r2SCAN meta-GGA gives CuZr2Sb in P21/m a nearest neighbours (Cu–Sb) of 2.58 Å and a nearest neighbours (Zr–Cu) of 2.75 Å. r2SCAN meta-GGA predicts that calcite-type SrCO3 has a shear modulus of 22 GPa and a Young's modulus of 59 GPa. Experiment gives SrCO3 (Pnma) a shear modulus of 31 GPa (Brillouin scattering). SCAN+rVV10 gives Ni4CoPt in Pmmm (constrained to the MnCoNi4 lattice) a density of states within about 0.2 eV of the Fermi level of 0.842 states/eV per atom, a spin polarisation near the Fermi level of -63.89 % and a largest spin moment on one atom of 1.990 μB. DFT (PBEsol) predicts that GaAl2As3 in P3m1 has a lowest optical phonon at the zone centre (negative if imaginary) of 60.31 cm⁻¹, a mean lattice thermal conductivity at 300 K of 38.09 W/(m K), a lattice thermal conductivity across the c axis at 300 K of 40.47 W/(m K), a lattice thermal conductivity along the c axis at 300 K of 33.33 W/(m K) and a mean lattice thermal conductivity at 300 K with a single isotope of each element of 38.42 W/(m K). r²SCAN with HSE06 band edges predicts that interstitial H in SnGeO4 in I41md has a transition level above valence band (+1/0) of 3.04 eV and a transition level below conduction band (+1/0) of 0.01 eV. r2SCAN meta-GGA predicts that AgAl5 in P4/mmm has a width of hyperbolic range of 0.00 eV and a mean interband ε2 from 800 to 2500 nm of 61. WC predicts that Cu2HgTiS4 in I-42m (+1.5% uniaxial strain along [100]) has an electron effective mass of 0.67 m_e. r²SCAN+D3(BJ) gives PSeCl in P21/m (constrained to the AsSeCl lattice) a median energy of the optical transitions of 4.053 eV.